When W2GaZn2Pb2AgO12 (Ibca) is calculated with r²SCAN+U, the total magnetic moment per atom is 0.00 μB/atom. We ran PBEsol on Cu2CeLa3O8 (Amm2) (pressure: 6 GPa) and found that its total magnetic moment per atom is 0.00 μB/atom. We ran r²SCAN+U+rVV10 on TiCaCsCl6 (C2) and found that its total magnetic moment per atom is 0.11 μB/atom. We ran rev-vdW-DF2 on Ru3Ba4O10 (Cmce) (remark: in its own antiferromagnetic order) and found that its total magnetic moment per atom is 0.00 μB/atom. We ran r²SCAN on Mo2Fe3Co (P63/mmc) and found that its total magnetic moment per atom is 1.63 μB/atom. When Ir2Ni5Co2 (P-1) is calculated with r²SCAN, the total magnetic moment per atom is 0.97 μB/atom. We ran r²SCAN on Sn6Mn6Dy (P6/mmm) (remark: 4f moments left out; the magnetic order is undecided) and found that its total magnetic moment per atom is 0.00 μB/atom. In experiments on Sn6Mn6Dy (P6/mmm), the saturation moment per atom is 0.2385 μB (4.2 K, high-field free-powder magnetisation). When CaCoTi(PO4)3 (R3c) is calculated with r²SCAN+U, the total magnetic moment per atom is 0.00 μB/atom. We ran r²SCAN+rVV10 on Ru4ThK2Si2P2 (I4/mmm) and found that its total magnetic moment per atom is 0.00 μB/atom. We ran PBEsol on AlGaMn (P4_2/mmc) and found that its total magnetic moment per atom is 0.42 μB/atom. We ran r²SCAN+U on SnO2 (I-42d) and found that its total magnetic moment per atom is 0.00 μB/atom. When delafossite GaCuO2 is calculated with r²SCAN+U+rVV10, the total magnetic moment per atom is 0.00 μB/atom. When Cu3ScO3 (Pccm) is calculated with r²SCAN, the total magnetic moment per atom is 0.00 μB/atom. We ran PBE0 on CrAs (Pnma) (remark: in its own antiferromagnetic order) and found that its total magnetic moment per atom is 0.00 μB/atom. Experimentally, CrAs (zincblende, F-43m) has a saturation moment per atom of 1.5 μB (film, 300 K, epitaxial on GaAs(001), field in plane, SQUID magnetometry). We ran r²SCAN+rVV10 on TiNiK2S4 (C2/c) and found that its total magnetic moment per atom is 0.00 μB/atom. We ran r²SCAN on Ga7Co3 (Im-3m) and found that its total magnetic moment per atom is 0.00 μB/atom. We ran PBEsol on NiPtPd4Au2 (I4/mmm) and found that its total magnetic moment per atom is 0.18 μB/atom. When InRu5Nb4 (P4/mmm) is calculated with r²SCAN, the total magnetic moment per atom is 0.14 μB/atom. When Ba4InReO8 (Cmmm) is calculated with r²SCAN, the total magnetic moment per atom is 0.00 μB/atom. When MgMnC2O6 (R-3) is calculated with optB88-vdW+U, the total magnetic moment per atom is 0.50 μB/atom. When CuCo3P4O16 (Pm) is calculated with r²SCAN, the total magnetic moment per atom is 0.00 μB/atom. When C30H15IN9 (P1) (pressure: 3 GPa) is calculated with r²SCAN+D3(BJ) (remark: doubtful: the cell isn't fully relaxed), the total magnetic moment per atom is 0.02 μB/atom. When MgMoF6 (R-3) is calculated with PBEsol, the total magnetic moment per atom is 0.25 μB/atom. When Y3ONS2 (C2/m) is calculated with HSE06, the total magnetic moment per atom is 0.00 μB/atom.